DFT results

formula & symmetry & case & measured & functional & mean atomic volume [Å³/atom] \\
\hline
BiHgK & P3m1 & - & - & r2SCAN+rVV10 & 36.5 \\
chalcopyrite AlCuSe$_{2}$ & I$\bar{4}$2d & - & volume 21.54 Å³/atom (diffraction) & PBEsol & 21.3 \\
SbTe$_{3}$ & R$\bar{3}$m & - & - & r2SCAN+rVV10 & 33.2 \\
CuS & P$\bar{6}$m2 & - & CuS (P63/mmc): volume 17.01 Å³/atom (diffraction) & r2SCAN & 16.8 \\
C$_{10}$W$_{10}$Zn & P3m1 & - & - & r2SCAN & 10.8 \\
CoAsO4 & Imma & - & - & r2SCAN+U & 10.7 \\
ordered In$_{1.5}$Al$_{0.5}$Se$_{3}$ & P1 & - & - & r2SCAN+rVV10 & 27.6 \\
YAu2Sn & Fm-3m & - & - & optB88-vdW & 22.1 \\
B$_{2}$TaV$_{2}$ & Pmc2$_{1}$ & - & - & r2SCAN & 10.8 \\
Cu$_{2}$S$_{2}$Se$_{2}$W & Cmm2 & - & - & PET-MAD-S 1.6+D3(BJ) (machine-learned potential) & 22.7 \\
F$_{3}$IK$_{4}$ & Pm$\bar{3}$m & - & - & PBEsol & 28.1 \\
Al$_{2}$O$_{4}$Zn spinel & Fd$\bar{3}$m & - & volume 9.46 Å³/atom (diffraction) & PBEsol & 9.5 \\
TiTaMo6 & P4/mmm & at 1.5 GPa & - & EAM (force field) & 15.9 \\
Br$_{4}$CMgY$_{2}$ & R$\bar{3}$m & - & - & r2SCAN+rVV10 & 24.6 \\
HgO$_{6}$TeZr & P312 & - & - & r2SCAN & 13.6 \\
Br$_{6}$KRhSn & P1 & - & - & vdW-DF-cx & 29.0 \\